## Ni-Pd compound Ni3Pd (space group I4/mmm, No. 139)
DFT (r2SCAN) results
intraband plasma frequency: 6.93 eV
r.m.s. Fermi speed: 4.20 ×10⁵ m/s
figure of merit ρ0λ: 5.49 ×10⁻¹⁶ Ω m²
spin polarization of the current: 22 %

## Sr2Pd4SnGe3 (strontium palladium tin germanide) (space group P-4m2, No. 115)
DFT (r2SCAN) results
Sr 4d partial density of states at the Fermi level per eV per Sr atom: 0.42
Pd 4d partial density of states at the Fermi level per eV per Pd atom: 0.28
Sn 5s partial density of states at the Fermi level per eV per Sn atom: 0.057
Sn 5p partial density of states at the Fermi level per eV per Sn atom: 0.42
Ge 4s partial density of states at the Fermi level per eV per Ge atom: 0.046
Ge 4p partial density of states at the Fermi level per eV per Ge atom: 0.56

## KRbCrH5 (space group Pmmm)
optPBE-vdW results
remark: not the ground state
total magnetic moment per atom: 0.38 Bohr magnetons per atom

## C6H7BrO3 (space group P2_12_12_1, No. 19), O-site Cl, 4a position, fractional coordinates 0.18, 0.53, 0.74, equilibrated with the crystal's decomposition phases
r²SCAN+rVV10 with HSE06 band edges results
energy of formation for net charge -1 with the electron chemical potential at the VBM: 2.87 eV

## BaLa2(Te3O8)(TeO3)2 (space group C2/c)
DFT (r2SCAN) results
C44: 36.9 GPa
C55: 26.2 GPa
C66: 26.1 GPa
C15: -12.5 GPa
C25: 4.5 GPa
C35: -5.8 GPa

## Y-Ni-Au compound Y12Ni6Au (space group Im-3, No. 204)
DFT (r2SCAN) results
avg. Bader vol. (Y): 19.8 Å³
avg. Bader vol. (Ni): 25.4 Å³
avg. Bader vol. (Au): 44.3 Å³

## Sc4Ga6Al7 (space group Im-3m)
DFT (r2SCAN) results
C11: 122 GPa
C12: 70.2 GPa
C44: 38.9 GPa

## Zr6C3O2N (space group C2/m)
DFT (r2SCAN) results
C46: 21.3 GPa

## Er(SeO3)F (space group P2_1/c, No. 14), at a temperature of 600 K
DFT (r2SCAN) results
phonon frequency at which cumulative κ_lat reaches 50% of the total: 51 cm^-1
phonon frequency at which cumulative κ_lat reaches 90% of the total: 227 cm^-1

## Cs3RhO3 (cesium rhodium oxide) (space group Cmcm, No. 63)
r²SCAN+rVV10 results
average vibrational frequency of the cesium atoms: 67 cm^-1
average vibrational frequency of the rhodium atoms: 186 cm^-1
average vibrational frequency of the oxygen atoms: 340 cm^-1

## sodalite-type ZnO
hybrid DFT (HSE06) results
calculated direct band gap: 2.70 eV
calculated energy gap including spin-orbit interaction: 2.68 eV
experiment: ZnO (P63mc): band gap 3.4 eV (0 K), band gap 3.4 eV

## KCeGeSe4 (space group P2_1, No. 4)
r²SCAN+rVV10 results
total magnetic moment per atom: 0.14 Bohr magnetons per atom

## ZnHfRuO6 (zinc hafnium ruthenium oxide) (space group P321, No. 150)
DFT (r2SCAN) results
site magnetic moment (max.): 1.43 μ_B
magnetisation μ0M: 0.23 T
spin polarization ratio at the Fermi energy (absolute value): 100 %
min(E_non-FM) − EFM: 12 meV per magnetic atom

## Sr2Rh3PtGe4 (strontium rhodium platinum germanide) (space group P-4m2, No. 115)
DFT (r2SCAN) results
Sr-site Vzz: 1.56 ×10²¹ V/m²
ηQ(Sr): 0.02
magnitude of CQ(Sr): 11.5 MHz
highest ν_NQR(Sr): 1.92 MHz

## Ni3S2 (10-11)/Li2O (111), fit 2
r²SCAN+rVV10 results
shortest nearest-neighbor distance across the interface: 1.99 Å
interfacial dipole shift: 1.88 eV

## Ca3IrGa3 (space group C2/m)
DFT (r2SCAN) results
first-neighbor distance r(Ir–Ga): 2.48 Å
minimum Ga–Ga interatomic distance: 2.56 Å
first-neighbor distance r(Ca–Ga): 3.04 Å

## C6H4N8O3 (space group C2/c)
r²SCAN+rVV10 results
electron effective mass along the b axis: 5.3 m_e
conduction-band effective mass at 5° from the c axis: 6.0 m_e
effective electron mass at 5° to the a* axis: 13 m_e

## LiCN (space group Pnma, No. 62)
DFT (r2SCAN) results
Pugh's ratio B/G: 1.82
speed of sound (longitudinal): 3.63 km s⁻¹
transverse elastic wave velocity vt: 2.04 km s⁻¹
average sound speed v_avg: 2.27 km s⁻¹
T_Debye: 261 K
minimum lattice thermal conductivity κ_min: 0.64 W m-1 K-1

## CaSnO3/SrZr0.25Ti0.75O3 on SrZr0.25Ti0.75O3(001)
a dielectric-dependent hybrid+SOC results
valence band discontinuity ΔEv (positive if higher in CaSnO3): -0.874 eV
calculated energy gap of CaSnO3: 4.968 eV
calculated energy gap of SrZr0.25Ti0.75O3: 3.673 eV

## Ca3Pt8Bi (space group R3m)
DFT (r2SCAN) results
volume per atom: 18.8 Å³ per atom

## SrBe2AsP (space group I4mm, No. 107)
hybrid DFT (HSE06) results
calculated direct band gap: 1.39 eV
calculated energy gap including spin-orbit interaction: 1.18 eV

## PbLa3Sb4Se4S8 (space group P1), (10-1) surface
r²SCAN+rVV10 results
E_surf: 0.38 J/m^2

## Mo2AlC MAX phase(10-10)
DFT (r2SCAN) results
E_surf: 1.93 J/m^2

## 1L WSSe (S side down)/TiSe2 interface
r²SCAN+rVV10 results
work per unit area to rigidly separate the interface: 0.278 J/m^2
interface distance d: 3.37 Å
WF of the contact: 5.52 eV
change in E_vac after adding the 2D layer: -0.819 eV